Calculated properties

According to r²SCAN, orthorhombic SnAlY$_2$ in Amm2 has a density of states at the Fermi energy including spin-orbit interaction of 0.64 per eV per atom. According to r²SCAN, trigonal Pt$_2$AgO$_6$ in P$\bar{3}$1m has an occupation n_4d per Ag atom of 9.3, an occupied Ag 4d band centre relative to E$_F$ of -3.19 eV, an occupation n_5d per Pt atom of 7.4, an occupied Pt 5d band centre relative to E$_F$ of -4.53 eV, an occupation n_2p per O atom of 4.8 and an occupied O 2p band centre relative to E$_F$ of -3.81 eV. Experimentally, Ir3V (Pm-3m) has a = 3.812 Å (diffraction). At the r²SCAN level, cubic Ir$_3$V in Pm$\bar{3}$m shows a theoretical density of 18.85 g cm⁻³, an average nearest-neighbor distance of 2.694 Å, a lattice constant a of 3.809 Å and a minimum nearest-neighbour distance for Ir of 2.694 Å. According to HSE06, Al vacancy in LiAlTe2 in I-42d has a transition level ε(2−/3−) measured from the VBM of 1.99 eV and a transition level ε(2−/3−) measured down from the CBM of 1.09 eV.